Calculated properties

compound	space group	method	elastic constant C11 [GPa]	elastic constant C12 [GPa]	elastic constant C13 [GPa]	elastic constant C33 [GPa]	elastic constant C44 [GPa]	elastic constant C66 [GPa]	measured
zircon-type ErVO4	-	r²SCAN	274	54.9	93.5	336	51.3	21.0	C11 = 256.6 GPa (Brillouin scattering), C12 = 53 GPa (Brillouin scattering), C13 = 79 GPa (Brillouin scattering), C33 = 313 GPa (Brillouin scattering), C44 = 50.1 GPa (Brillouin scattering), C66 = 17.7 GPa (Brillouin scattering)
Na2Al(OH)4Cl	P4/nmm	r²SCAN	54.2	23.0	26.9	54.5	26.2	17.1	-